Formula  Symmetry  Theory  Calculated minimum direct energy gap [eV]  expt.
SnGeS3  P21/c  HSE06+D3  2.34  band gap = 2.23 eV
Cu3Mg(OH)6Cl2  P-3m1  BEEF-vdW  0.81  -